Simulation summary

| formula | space group | system | method | remark | result | experiment |
|---|---|---|---|---|---|---|
| Si0.9375Ge0.0625/Si0.375Ge0.625 on Si0.9375Ge0.0625(001) | - | - | HSE06+SOC | - | CBO (Si<sub>0.375</sub>Ge<sub>0.625</sub> − Si<sub>0.9375</sub>Ge<sub>0.0625</sub>) 0.217 eV; VBO (Si<sub>0.9375</sub>Ge<sub>0.0625</sub> − Si<sub>0.375</sub>Ge<sub>0.625</sub>) -0.589 eV; theoretical bandgap of Si<sub>0.9375</sub>Ge<sub>0.0625</sub> 1.094 eV; theoretical bandgap of Si<sub>0.375</sub>Ge<sub>0.625</sub> 0.722 eV | - |
| V2O3 | P-1 | at 600 K | r2SCAN+U | - | single-grain lattice thermal conductivity κ<sub>l</sub> (a axis, 100 nm grain) 6.9 W/mK; κ<sub>L</sub> ∥ b (within one 100 nm grain) 4.9 W/mK; lattice thermal conductivity along the c axis within a single 100 nm grain 4.6 W/mK | - |
| TlZrS<sub>2</sub>F | P2<sub>1</sub>/m, monoclinic | - | r²SCAN | - | Tl-site V<sub>zz</sub> 2.62 ×10²¹ V/m²; (V<sub>xx</sub> − V<sub>yy</sub>)/V<sub>zz</sub> at the Tl site 0.30; Zr-site V<sub>zz</sub> -5.24 ×10²¹ V/m²; (V<sub>xx</sub> − V<sub>yy</sub>)/V<sub>zz</sub> at the Zr site 0.11; Zr quadrupolar coupling magnitude 22.3 MHz; highest ν<sub>NQR</sub>(Zr) 6.68 MHz | - |
| YMnRuP<sub>2</sub> | I-4m2, tetragonal | - | r2SCAN+SOC | - | MCA constant 0.39 MJ/m³; MCA energy 0.19 meV per magnetic atom | - |
| NiPd<sub>14</sub>Zn | Amm2, orthorhombic | - | r²SCAN | - | total magnetic moment per atom 0.33 μ_B/atom | - |
| LaPdCuZn | R3m | -1.2% biaxial strain in the (11-20) plane | GGA-PBEsol | - | wavenumber of the lowest-lying optical phonon at the Brillouin zone centre (negative if imaginary) 86.45 cm^-1 | - |
| CaY2Al6 | P6/mmm | - | r²SCAN | - | optical reflectivity R at 450 nm 56 %; optical reflectivity R at 550 nm 54 %; optical reflectivity R at 633 nm 53 %; optical reflectivity R at 650 nm 53 % | - |
| Al<sub>6</sub>Ge<sub>5</sub> | R-3c, rhombohedral | - | r²SCAN | - | lattice parameter along the a axis 11.45 Å; c 11.65 Å; crystal density 3.954 g cm⁻³; mean NN distance 2.508 Å | - |
| Ti<sub>2</sub>GeSi<sub>3</sub> | C222<sub>1</sub>, orthorhombic | T = 300 K | r²SCAN | metallic, and in good metals electrons carry most of the heat; the lattice part leaves out scattering by electrons, so may be too high | Wiedemann–Franz estimate of κ<sub>e</sub> at T = 300 K 58 W/mK; a-axis lattice thermal conductivity 9.8 W/mK; phonon thermal conductivity along b 11 W/mK; c-axis lattice thermal conductivity 13 W/mK | - |
| LiLaP4O12 | C2/c | electrons | r2SCAN+SOC | The electrons are so heavy that they may hop rather than move in bands, which the calculation assumes | S at carrier concentration 1e+18 cm⁻³ and T = 600 K -868 μV K⁻¹; S at carrier concentration 1e+19 cm⁻³ and T = 600 K -670 μV K⁻¹; S at carrier concentration 1e+20 cm⁻³ and T = 600 K -471 μV K⁻¹; S at carrier concentration 1e+21 cm⁻³ and T = 600 K -270 μV K⁻¹ | - |
| amorphous LaAlO3 | - | Ti on La's site, mean over sites | HSE | this method missed its lab check; a learned potential made the glass | +1 → 0 charge transition level above the valence band top, atoms fixed in the relaxed structure of charge state +1 5.11 eV; vertical CTL (+1 → 0) depth from the CBM 0.16 eV; 0 → +1 charge transition level above the valence band top, atoms fixed in the relaxed structure of charge state 0 2.01 eV; vertical CTL (0 → +1) depth from the CBM 3.25 eV; -1 → 0 charge transition level above the valence band top, atoms fixed in the relaxed structure of charge state -1 3.26 eV; vertical CTL (-1 → 0) depth from the CBM 2.00 eV | - |
| CaYIr | C2/m, monoclinic | - | r²SCAN | - | wavelength at the reflectance minimum 520 nm; dip reflectivity R<sub>dip</sub> 44 % | - |
| La<sub>2</sub>Ir<sub>2</sub>In | P4/mbm, tetragonal | - | r²SCAN | - | density of states at the Fermi level with spin-orbit coupling 0.45 per eV per atom | - |
| HfZr5Al2 | Pbam | - | r²SCAN | - | stiffness matrix element C<sub>11</sub> 201 GPa; stiffness matrix element C<sub>12</sub> 35.4 GPa; stiffness matrix element C<sub>13</sub> 77.2 GPa; stiffness matrix element C<sub>22</sub> 200 GPa; stiffness matrix element C<sub>23</sub> 76.9 GPa; stiffness matrix element C<sub>33</sub> 158 GPa | - |
| Fe<sub>2</sub>CuGe | P-3m1, trigonal | - | r²SCAN | - | crystal density 8.36 g cm⁻³; E<sub>compound</sub> − E<sub>competing</sub> phases 17 meV per atom; atomisation energy per atom 4.31 eV/atom; DOS at the Fermi level 0.37 per eV per atom | - |
| barium calcium magnesium antimonide BaCaMgSb2 | Cmc21 | - | r2SCAN+rVV10 shifted to the HSE06 gap | - | refractive index in the long-wavelength limit 3.04; optical permittivity ε<sub>opt</sub> 9.23; n(589 nm) 4.08; static electronic birefringence 0.089; birefringence (λ = 589 nm) 0.549; E<sub>onset</sub> (direct absorption, α = 1/μm) 1.59 eV | - |
| Si<sub>2</sub>CN<sub>4</sub>(100) [Aea2]/Na<sub>3</sub>OCl(100) [Pm-3m] junction | - | - | r2SCAN+rVV10 | - | work of separation per unit area 2.21 J/m²; shortest interatomic distance across the interface 1.61 Å; dipole potential step across the interface 2.21 eV | - |
| TaSi2 | Fddd | - | r2SCAN, from the Fermi surface | - | average unscreened plasma frequency 3.97 eV | TaSi2 (P6222): plasma energy 2.6 eV (Drude fit to optical constants) |
| pyroxene SrMnGe<sub>2</sub>O<sub>6</sub> | - | - | r2SCAN+U and HSE06 | - | static dielectric constant κ 9.8 | - |
| YAgSe<sub>2</sub> | P2<sub>1</sub>2<sub>1</sub>2<sub>1</sub>, orthorhombic | N<sub>Se</sub>, Wyck. 4a, frac. coords. 0.23 0.99 0.53 | r2SCAN with HSE06 band edges | - | (-/0) level relative to the valence band maximum 0.03 eV; (-/0) level's depth below the conduction band minimum 2.03 eV | - |
| C<sub>5</sub>H<sub>6</sub>AgNO<sub>3</sub> | P2<sub>1</sub>, monoclinic | - | r2SCAN+rVV10 | - | energy above the convex hull 190 meV per atom; atomisation energy per atom 4.76 eV/atom; crystal density 2.61 g cm⁻³ | - |
| ZrPdGe<sub>4</sub> | P2/m, monoclinic | - | LDA | - | theoretical energy gap 0.00 eV | - |
| R-Nb<sub>2</sub>O<sub>5</sub> | - | uniaxial strain ∥ [001]: -3%, transverse dimensions constant | r²SCAN | - | static dielectric constant κ 55.1 | unstrained Nb2O5 (amorphous): static permittivity 41.4 (ac value) |
| Ta<sub>2</sub>Fe<sub>7</sub> | Fmmm, orthorhombic | - | r²SCAN | - | Ta-site V<sub>zz</sub> 8.00 ×10²¹ V/m²; (V<sub>xx</sub> − V<sub>yy</sub>)/V<sub>zz</sub> at the Ta site 0.07; Ta quadrupolar coupling magnitude 613 MHz; highest ν<sub>NQR</sub>(Ta) 131 MHz | - |
| TaSe<sub>2</sub>H | R3m, rhombohedral | - | r2SCAN+D3(BJ) | - | crystal density 8.367 g cm⁻³; mean NN distance 2.304 Å; lattice parameter along the a axis 3.420 Å; c 19.98 Å; avg. NN distance at the Se site (6 neighbors) 2.635 Å | - |
| Pt<sub>3</sub>Si(110) [C2/m]/MgTi<sub>2</sub>O<sub>5</sub>(110) [Cmcm] Schottky contact | - | - | r2SCAN+rVV10 with HSE06 band edges | this method failed a lab check: a barrier's change between two metals on one substrate | Schottky barrier to the conduction band 1.08 eV; Schottky barrier to the valence band 3.37 eV | - |
| BaCu2Si | Pmmn | - | PET-OMat-S (machine-learned potential) | - | wavenumber of the lowest-lying optical phonon at the Brillouin zone centre (negative if imaginary) -53.52 cm^-1 | - |
| NaLaP<sub>2</sub>Se<sub>6</sub> | P-1, triclinic | - | r2SCAN+rVV10 | - | energy above the convex hull 0.0 meV per atom; atomisation energy per atom 3.82 eV/atom; crystal density 4.40 g cm⁻³ | - |
| MnCo<sub>4</sub> | I4/m, tetragonal | - | HISS | doubtful: it relaxed to a cell whose proportions differ from the given one's by over 8% | total magnetic moment per atom 2.44 μ_B/atom | - |
| PbAl<sub>2</sub>S<sub>4</sub> | Cccm, orthorhombic | - | r²SCAN | - | optical permittivity ε<sub>opt</sub> 5.93; ε<sub>ion</sub> 29.6; index of refraction (n) 2.43; optical anisotropy Δn 0.149; reflectance in the transparent region below the gap 0.174; high-frequency polarizability α<sub>∞</sub> 24.3 Å³ per formula unit | - |
| CrCo<sub>5</sub> | C2/m, monoclinic | - | r²SCAN | - | mean Cr Bader volume 10.0 Å³; mean Co Bader volume 11.3 Å³ | - |
| CaMg2Pd2Ge2 | R-3m | - | r²SCAN | - | ε″ (interband, 0.5 eV) 40; ε″ (interband, 0.75 eV) 35; ε″ (interband, 1 eV) 27; ε″ (interband, 1.25 eV) 17; ε″ (interband, 1.5 eV) 10; ε″ (interband, 2 eV) 6.3 | - |